Crystal & Symmetry & Case & experimental value & Method & Remark & Result \\
\hline
N4 Si1 Sn1 Zn2 & Pmn2$_1$ & - & - & DFT-r2SCAN & - & vibrational free energy at 50 K 79 meV/atom; vibrational free energy at 100 K 78 meV/atom; vibrational free energy at 200 K 71 meV/atom; vibrational free energy at 298 K 57 meV/atom; vibrational free energy at 600 K -20 meV/atom; vibrational free energy at 1000 K -174 meV/atom \\
Al5O8 & P63mc & - & - & DFT-HSE06 & - & size of the largest magnetic moment inside any oxygen atomic sphere 0.29 μ_B \\
cesium calcium cadmium selenide (Cs$_2$CaCd$_2$Se$_4$) & C2/m & - & - & r2SCAN+rVV10 & - & EFG V$_{zz}$ (Cs) -4.25 ×10²¹ V/m²; (V$_{xx}$ − V$_{yy}$)/V$_{zz}$ at the Cs site 0.22; abs(C$_Q$) for Cs 0.352 MHz; highest zero-field quadrupole resonance frequency of the Cs nuclei 0.075 MHz; EFG V$_{zz}$ (Ca) 3.28 ×10²¹ V/m²; (V$_{xx}$ − V$_{yy}$)/V$_{zz}$ at the Ca site 0.22 \\
Sn3Se4Te2 & P-3m1 & - & - & r2SCAN+rVV10 & - & frequency of the lowest Γ-point optical mode (negative values denote imaginary frequencies) 17.03 1/cm \\
intermetallic Ti$_6$VRh$_5$ & Cmmm & - & - & DFT-r2SCAN & - & ε$_2$ at 0.5 eV excluding the intraband (Drude) term 63; ε$_2$ at 0.75 eV excluding the intraband (Drude) term 47; ε$_2$ at 1 eV excluding the intraband (Drude) term 46; ε$_2$ at 1.25 eV excluding the intraband (Drude) term 44; ε$_2$ at 1.5 eV excluding the intraband (Drude) term 41; ε$_2$ at 2 eV excluding the intraband (Drude) term 25 \\
intermetallic Y$_3$PdPt$_2$In$_3$ & P-62m & - & - & DFT-r2SCAN & - & unscreened plasma frequency 4.0 eV; ⟨v_F²⟩^(1/2) 0.40 ×10⁶ m/s; ħω_ln 12 meV; root-mean-square phonon energy ħω_2 weighted by electron–phonon coupling 14 meV; electron-phonon coupling constant λ times mean square phonon energy 130 meV²; λ-weighted median phonon energy 13 meV \\
Cd2AuGaTe4 & I-42m & - & - & r2SCAN+rVV10 & - & shortest Ga–Te bond length 2.64 Å; shortest Au–Te bond length 2.74 Å; shortest Cd–Te bond length 2.81 Å \\
SrSn4 & Cmcm & (111) surface & - & DFT-r2SCAN & - & WF 3.80 eV \\
BiB3O6 & Pca21 & - & BiB3O6 (C2): highest zone-centre phonon 1484 cm⁻¹ (single crystal, 300 K, polarized infrared reflectivity) & DFT-r2SCAN & without LO-TO splitting & ω$_{max}$(Γ) 1328 1/cm \\
YPO$_4$(100)/GaS(0001) & - & - & - & r2SCAN+rVV10 & - & work of separation per unit area 0.349 J m-2; shortest nearest-neighbor distance across the interface 2.97 Å; interface dipole 0.307 eV \\
tetragonal rutile SnO$_2$ & - & Mg$_{\mathrm{Sn}}$ defect & - & DFT-HSE06 & - & trap level E$_t$ − E$_v$ (0/1−) 0.94 eV; trap depth E$_c$ − E$_t$ (0/1−) 1.91 eV; trap level E$_t$ − E$_v$ (1−/2−) 1.20 eV; trap depth E$_c$ − E$_t$ (1−/2−) 1.64 eV \\
Ca3IrAl3Si2 & - & (10-10) film, about 12 Å thick (on the ordered crystal's own axes), with Mg for the outermost Ca & - & v2-sregTM & - & electronic density of states near the Fermi level (within about 0.2 eV) 0.469 states/eV per atom \\
Nb$_5$Si$_3$(101)/Al(111) & - & - & - & r2SCAN+rVV10 & - & work of separation per unit area 3.05 J m-2; shortest nearest-neighbor distance across the interface 2.59 Å; contact potential -0.215 eV \\
As3 P1 Y4 & Cmmm & - & - & DFT-HSE06 & - & theoretical energy gap 0.00 eV \\
amorphous Ge50Sb11Se39 & - & - & - & r2SCAN+rVV10 & a learned potential made the glass & c$_v$ (harmonic, 500 K) 0.304 J g⁻¹ K⁻¹; c$_v$ (harmonic, 600 K) 0.306 J g⁻¹ K⁻¹ \\
intermetallic Co$_5$Zn & P-62m & - & - & DFT-r2SCAN & - & slope of ln(magnetic moment) vs. ln(volume) 0.67; B 195 GPa \\
AgC$_5$O$_3$NH$_4$S & C2 & - & - & DFT-r2SCAN & signs depend on the cell's orientation & NLO coefficient d16 1.06 pm/V; NLO coefficient d14 -0.86 pm/V; NLO coefficient d22 -0.54 pm/V; NLO coefficient d23 0.46 pm/V \\
cesium rubidium silver antimonide (Cs$_3$RbAg$_2$Sb$_2$) & Pm & - & - & r2SCAN+rVV10 & - & cell volume per atom 39.9 A^3/atom \\
NbAl2C3 & R-3m & - & - & r2SCAN+rVV10 & - & cell volume per atom 11.2 A^3/atom \\
Ca4InGe4 & C2/c & (100) surface, ending in half a plane of In over Ca & - & DFT-r2SCAN & - & WF 3.79 eV \\
Ce1 H1 S1 & P6$_3$/mmc & - & - & r2SCAN shifted to the HSE06 gap & - & theoretical energy difference ΔE (absorption onset minus band gap) 0.01 eV; photon energy at which the direct absorption coefficient reaches 10 μm⁻¹ 2.48 eV; direct absorption coefficient at 589 nm 1.7 per μm; ideal solar conversion efficiency of a 0.5 micron thick PV cell without phonon-assisted absorption 19.9 % \\
intermetallic Ca$_2$Au$_5$Ga$_2$ & P4/mmm & - & - & DFT-r2SCAN & - & shortest Ga–Ga distance 2.49 Å; shortest Au–Ga bond length 2.55 Å; shortest Au–Au distance 3.03 Å; shortest Ca–Au bond length 3.03 Å \\
C$_8$H$_{18}$N$_2$O$_4$ & P-1 & - & - & r2SCAN+rVV10 & - & 45 component of the elastic stiffness tensor in Voigt notation 0.1 GPa; 46 component of the elastic stiffness tensor in Voigt notation -0.4 GPa; 56 component of the elastic stiffness tensor in Voigt notation 0.1 GPa \\
Ga1 In1 S1 Se1 & R3m & - & - & rVV10 & without LO-TO splitting & ω$_{max}$(Γ) 289 1/cm \\
C$_{12}$H$_{11}$Br$_4$NO$_2$ & P2$_1$ & - & - & r2SCAN+rVV10 & - & CBM effective mass 2.80 m₀ \\
Cl1 Mn1 O2 Sr1 & Cmcm & - & - & r2SCAN+SOC & - & orbital magnetic moment of manganese with spins along the b axis -0.017 μ_B \\
Y2O3 & - & S migration by the interstitial mechanism, bixbyite, charge +2 & - & RPA+ on HSE06's orbitals & this method missed its lab check & 3D migration barrier 1.29 eV \\
NdAuGe & P63mc & - & - & DFT-r2SCAN & - & ω$_{max}$ 218 1/cm; mean phonon frequency 111 1/cm; Debye characteristic temperature from the first moment of the phonon spectrum 214 K; width of the widest forbidden frequency range between phonon bands 42 1/cm; E$_{ZPE}$ 20.7 meV/atom; constant-volume specific heat (Cv, 298 K) 0.176 J g⁻¹ K⁻¹ \\
Ca2 Co1 O6 Sb1 & P2$_1$/c & - & - & r2SCAN+U & - & DOS effective mass m$_d$* of the conduction band 13 m₀; effective density of states in the conduction band at 300 K 1.2e+21 cm⁻³; energy of the next same-spin conduction band above the lowest conduction band 0.00 eV; hole effective mass 1.6 m₀; hole DOS effective mass 2.7 m₀; N$_v$ at 300 K 1.1e+20 cm⁻³ \\
barium platinum gold arsenide (Ba$_3$PtAu$_2$As$_3$) & R32 & - & - & OFR2 & - & electronic density of states near the Fermi level (within about 0.4 eV) 0.261 states/eV per atom; ΔH$_{mix}$ relative to BaAuAs (P-6m2) and BaPtAs (P-6m2) -10.94 meV/atom \\
Sn$_{0.25}$Ti$_{0.75}$S$_2$ & Fd-3m & random solid solution & - & DFT-HSE06 & - & theoretical energy gap 0.96 eV \\
UO3 & Pm-3m & - & band gap 2.17 eV (experimental value quoted from Idriss) & DFT-r2SCAN & - & theoretical energy gap 1.84 eV \\